DFT results

We ran r²SCAN on tetragonal Ni₆AsTe₂ (space group I4mm) and found that its Vzz(As) is -2.70 ×10²¹ V/m², its arsenic electric field gradient (EFG) asymmetry parameter is 0.00, its As quadrupolar coupling constant CQ (absolute value) is 20.3 MHz and its highest pure quadrupole resonance frequency of arsenic is 10.2 MHz.

When Cr (space group Im-3m) is calculated with HSE, the V/N is 11.1 Å^3/atom. In experiments on it, the volume is 11.99 Å³/atom (diffraction).